- B11 CuTi, shear strain of +3% between the [100] and [001] directions: HISS lowest zone-center optical phonon frequency (negative if imaginary) 182.6 cm^-1
- K2Mg2O6Po (C2/m): r2SCAN shifted to the HSE06 gap long-wavelength index of refraction 1.80, high-frequency dielectric constant 3.23, index of refraction n for 589 nm light 1.85, zero-frequency electronic birefringence Δn(0) 0.088, birefringence Δn at 589 nm 0.102, Abbe value 21
- bcc Nb(110) with a zircon-type HfSiO4(101) overlayer: r2SCAN+rVV10 (remark: this method missed its lab check) film's out-of-plane static permittivity 11.6
- Ag2ZnSnTe3S (Cm): r2SCAN + spin-orbit coupling (remark: The undoped crystal's own electrons and holes change the coefficient by 10 μV/K or more up to 10¹⁹ per cm³ at 300 K, up to 10²⁰ at 600 K and up to 10²⁰ at 900 K, and the second set's often at heavier doping and lower temperature too. Those values, of which some even have their sign reversed, hang on the gap, and on giving electrons and holes the same relaxation time. r2SCAN usually makes a gap too narrow. HSE06 gives these bands a gap of 0.39 eV) thermopower of the undoped material at 300 K assuming DOS-proportional scattering -77 uV/K, thermopower of the undoped material at 600 K assuming DOS-proportional scattering -47 uV/K, thermopower of the undoped material at 900 K assuming DOS-proportional scattering -43 uV/K
- CrMoN4Rb2 (R3): r2SCAN shifted to the HSE06 gap calculated absorption onset energy minus bandgap 0.42 eV, photon energy at which the direct absorption coefficient reaches 10 μm⁻¹ 1.67 eV, α_direct at λ = 589 nm 63 per μm, photovoltaic efficiency limit of a 0.5 μm film from direct optical transitions 20.5 %
- Ca2Pt5Si2 (P4/mmm): r2SCAN closest Pt–Si contact distance 2.37 Å, closest Ca–Pt contact distance 2.92 Å
- CH2ClHgN5 (P2_1/c): r2SCAN+rVV10 atomic volume 12.0 A^3/atom [experiment: volume 12.29 Å³/atom (296 K, diffraction)]
- zinc blende cadmium monoxide, electrons: HSE06 + spin-orbit coupling thermoelectric power at 600 K and a carrier density of 1e+18 cm⁻³ -350 uV/K, thermoelectric power at 600 K and a carrier density of 1e+19 cm⁻³ -168 uV/K, thermoelectric power at 600 K and a carrier density of 1e+20 cm⁻³ -55 uV/K
- Ca2O8Se3 (P-1), at T = 600 K: r2SCAN cubic force at classical thermal amplitudes (% of harmonic) 22, percent 4-phonon contribution to τ⁻¹ of heat-carrying phonons 26, coherences' conductivity κ_C as a percentage of total lattice thermal conductivity 48
- CePd2GeSi (I4mm): r2SCAN main component V_zz of the EFG tensor at Pd 1.66 ×10²¹ V/m², asymmetry parameter η of the Pd EFG tensor 0.15, Pd quadrupolar coupling magnitude 26.5 MHz, max. NQR freq. (Pd) 7.90 MHz, main component V_zz of the EFG tensor at Ge 3.94 ×10²¹ V/m², asymmetry parameter η of the Ge EFG tensor 0.00
- L12 ytterbium trialuminide: PBEsol bulk elastic modulus 76 GPa [experiment: bulk modulus 91.3 GPa (polycrystal, 295 K, resonant ultrasound spectroscopy)]
- a-W79N21: r2SCAN (remark: a learned potential made the glass) density ρ 17.041 g/cm3, mean coordination number (MCN) 10.899, avg. bond length 2.752 Å, per-atom formation energy 0.193 eV atom⁻¹
- NiRuTaZn (F-43m): r2SCAN atomic volume 13.8 A^3/atom
- Pb2(SO4)F2 (lead fluoride sulfate) (C2/c): r2SCAN phonon free energy F_ph(50 K) 64 meV per atom, phonon free energy F_ph(100 K) 60 meV per atom, phonon free energy F_ph(200 K) 42 meV per atom, phonon free energy F_ph(298 K) 17 meV per atom, phonon free energy F_ph(600 K) -97 meV per atom, phonon free energy F_ph(1000 K) -303 meV per atom
- cubic Ir(100)/rock-salt MgO(100) interface: r2SCAN+rVV10 with HSE06 band edges (remark: this method failed a lab check: a barrier's change between two metals on one substrate) electron Schottky barrier 3.97 eV, hole Schottky barrier 2.72 eV
- columbite CaNb2O6(110) with an orthorhombic SrCaSn(001) overlayer: r2SCAN+rVV10 interface separation energy 1.73 J/m^2, shortest interatomic distance across the interface 2.21 Å, potential step due to the interface dipole -1.43 eV